Simulation summary

MgLu in R-3m; rev-vdW-DF2; near-Fermi-level density of states (DOS, window half-width ≈ 0.4 eV) 0.938 states/eV per atom
SnGe in P-3m1; LDA; near-Fermi-level density of states (DOS, window half-width ≈ 0.4 eV) 0.095 states/eV per atom
B2 nickel monoaluminide; PBEsol; near-Fermi-level density of states (DOS, window half-width ≈ 0.4 eV) 0.440 states/eV per atom; Voigt–Reuss–Hill shear modulus 80.70 GPa; isotropic Young's modulus in the Voigt–Reuss–Hill (VRH) scheme 209.6 GPa; elastic stiffness c11 227.3 GPa; elastic stiffness c12 146.6 GPa; elastic stiffness c44 127.9 GPa [experiment: shear modulus = 71.5 GPa (B2, 298 K), Young's modulus = 206 GPa (B2), C11 = 204.6 GPa (single crystal), C12 = 135.4 GPa (single crystal), C44 = 112.1 GPa (B2)]
AlB2-type TiB2 in P6/mmm; PBEsol; near-Fermi-level density of states (DOS, window half-width ≈ 0.4 eV) 0.129 states/eV per atom; Voigt–Reuss–Hill shear modulus 270.2 GPa; isotropic Young's modulus in the Voigt–Reuss–Hill (VRH) scheme 605.5 GPa; elastic stiffness c11 676.9 GPa; elastic stiffness c12 71.13 GPa; elastic stiffness c13 110.5 GPa [experiment: shear modulus = 263 GPa, Young's modulus = 529 GPa (ceramic), C11 = 654.4 GPa (single crystal, 300 K), C12 = 49 GPa (by resonant ultrasound spectroscopy, on a single crystal), C13 = 93 GPa (single crystal, dynamic resonance)]
CoNi3Si8 in Cmmm, Ag_{Ni} defect (site 1 of 2), 1 in 6; PBEsol; near-Fermi-level density of states (DOS, window half-width ≈ 0.4 eV) 0.266 states/eV per atom
Au2In3Sn in R3m, neutral Au-on-In antisite (site 1 of 3), 24-atom cell; PBE+D3; near-Fermi-level density of states (DOS, window half-width ≈ 0.4 eV) 0.337 states/eV per atom
Y2ZnCu in Fm-3m; r2SCAN (remark: doubtful); near-Fermi-level density of states (DOS, window half-width ≈ 0.4 eV) 0.716 states/eV per atom
Ge2SiC in P3m1, neutral Si_{i} defect, 36-atom cell; optB88-vdW; near-Fermi-level density of states (DOS, window half-width ≈ 0.4 eV) 0.199 states/eV per atom
Fe2PdPtNi4 in Pm, 2 + 2 superlattice; PBEsol; near-Fermi-level density of states (DOS, window half-width ≈ 0.4 eV) 0.953 states/eV per atom; spin polarization near the Fermi level -56.24 %; largest single-site spin moment (m_max) 3.016 μB
ScInGa2Se6 in P-3m1; PBEsol; near-Fermi-level density of states (DOS, window half-width ≈ 0.4 eV) 0.322 states/eV per atom
ZrSc3Ru4 in Im-3m; PBEsol; near-Fermi-level density of states (DOS, window half-width ≈ 0.4 eV) 0.739 states/eV per atom; Voigt–Reuss–Hill shear modulus 74.04 GPa; isotropic Young's modulus in the Voigt–Reuss–Hill (VRH) scheme 193.9 GPa; maximum phonon frequency at Γ (simulation cell) 266.7 cm⁻¹; formation energy referenced to the Pm-3m phases of ZrRu and ScRu -36.15 meV atom⁻¹; Hill-averaged Poisson ratio 0.310
nickel disilicide (NiSi2) in Fm-3m; PBEsol; near-Fermi-level density of states (DOS, window half-width ≈ 0.4 eV) 0.269 states/eV per atom; maximum phonon frequency at Γ (simulation cell) 409.3 cm⁻¹
hcp magnesium; r2SCAN (remark: doubtful); near-Fermi-level density of states (DOS, window half-width ≈ 0.4 eV) 0.325 states/eV per atom
NaCl-type tin arsenide; PBEsol (remark: doubtful); near-Fermi-level density of states (DOS, window half-width ≈ 0.4 eV) 0.353 states/eV per atom; Voigt–Reuss–Hill shear modulus 37.81 GPa; isotropic Young's modulus in the Voigt–Reuss–Hill (VRH) scheme 96.91 GPa; Hill-averaged Poisson ratio 0.282; polycrystalline longitudinal sound velocity 4.254 km s⁻¹; transverse elastic wave velocity in the polycrystal 2.345 km s⁻¹
Sn2GeSi in Pm, +1.2% shear strain between [010] and [100]; PBE+D3; near-Fermi-level density of states (DOS, window half-width ≈ 0.4 eV) 0.087 states/eV per atom; strain-induced change in total energy 0.407 meV atom⁻¹; σ_shear 0.384 GPa
MnCdPI in P3m1; LDA; near-Fermi-level density of states (DOS, window half-width ≈ 0.4 eV) 0.552 states/eV per atom; spin polarization near the Fermi level -11.55 %; largest single-site spin moment (m_max) 3.458 μB